| Crystal | Symmetry | Method | Remark | Result | lab value |
|---|---|---|---|---|---|
| CsFeO4Ti | #46 | r2SCAN | - | calculated least direct gap 2.79 eV | - |
| FePO4 | Cmcm | HSE06 | - | calculated least direct gap 3.42 eV | - |
| Be7O6F2 | Cm | HSE06 | - | calculated least direct gap 9.12 eV | - |
| FeLa2LiO6 | #148 | r2SCAN+rVV10 | - | calculated least direct gap 1.48 eV | - |
| KTlCr2Se4 | P2/m | r2SCAN | - | calculated least direct gap 0.65 eV | - |
| BaCuO6Se2 | #15 | r2SCAN | - | calculated least direct gap 1.86 eV | - |
| GeI4Sn | #13 | HSE06 | - | calculated least direct gap 1.93 eV; calculated band gap with spin-orbit coupling 1.63 eV | - |
| Na6Ni3O20Sn7 | #2 | r2SCANh | - | calculated least direct gap 3.39 eV; density 5.30 g/cm³ | - |
| KPdRb | #216 | HSE06 | - | calculated least direct gap 1.09 eV | - |
| F3KMoO3Rb2 | #146 | HSE06 | - | calculated least direct gap 5.54 eV | - |
| chromia (Cr2O3) | #167 | HSE06 | - | calculated least direct gap 4.59 eV; density 5.25 g/cm³; energy above competing phases -178 meV/atom | density = 5.21 g/cm³ (corundum); Cr2O3 (corundum, R-3c): smallest direct gap = 3.2 eV (film, 300 K, UV-Vis-IR absorption) |
| CsLiSe4Zn3 | #160 | HSE06 | - | calculated least direct gap 2.19 eV | - |
| filled skutterudite Os4P12Th | - | r2SCAN | - | calculated least direct gap 0.86 eV | - |
| beta-erbium disilicate | - | HSE06 | 4f levels left out | calculated least direct gap 6.71 eV | - |
| beta-strontium cyanamide | #166 | HSE06 | - | calculated least direct gap 5.33 eV; density 3.07 g/cm³; energy above competing phases -407 meV/atom | - |
| ZnSeO3 | Pnma | HSE06 | - | calculated least direct gap 5.36 eV; density 5.51 g/cm³; energy above competing phases 71 meV/atom | ZnSeO3 (α): density = 3.94 g/cm³ |
| barium hexafluoroplatinate (BaPtF6) | #148 | HSE06 | - | calculated least direct gap 4.95 eV | - |
| Na2Se5Si2 | #63 | HSE06 | - | calculated least direct gap 3.55 eV | - |
| mercuric sulfate (HgSO4) | #112 | HSE06+D3 | - | calculated least direct gap 3.93 eV; density 5.20 g/cm³; energy above competing phases 89 meV/atom | HgSO4 (orthorhombic, Pmn21): density = 6.47 g/cm³ (298 K) |
| CaCuGe2O6 | C2/c | r2SCAN | - | calculated least direct gap 1.10 eV | - |
| Mg3MnSe4 | #115 | r2SCAN+rVV10 | - | calculated least direct gap 2.95 eV | - |
| Ag3SeI | Cc | PBE | - | calculated least direct gap 0.57 eV | - |
| Zn2VN3 | Cmc21 | HSE06 | - | calculated least direct gap 2.53 eV | Zn2VN3 (alloy, P63mc): band gap = 2.15 eV (film, optical transmittance edge) |
| GeH4 | Imm2 | r2SCAN+D4 | - | calculated least direct gap 3.18 eV | - |
| MoSe4W | #187 | HSE06 | - | calculated least direct gap 1.63 eV | MoSe4W (alloy, P63/mmc): smallest direct gap = 1.56 eV (optical absorption at room temperature) |
| K2NiP2 | Cmcm | r2SCAN | - | calculated least direct gap 0.77 eV | - |
| GeNa2O6Te | #146 | HSE06 | - | calculated least direct gap 5.18 eV; density 4.72 g/cm³; energy above competing phases -39 meV/atom | - |
| Li2BeTeBr2 | P63mc | HSE06 | - | calculated least direct gap 4.03 eV | - |
| Al2Cl7Cu | #9 | HSE06 | - | calculated least direct gap 4.85 eV | - |
| PbSn2Br6 | C2/m | HSE06 | - | calculated least direct gap 3.17 eV | - |
| potassium triiodide (KI3) | #62 | HSE06 | - | calculated least direct gap 2.61 eV | - |
| As2Ba2Cd2MnO2 | #139 | r2SCAN | - | calculated least direct gap 1.21 eV | - |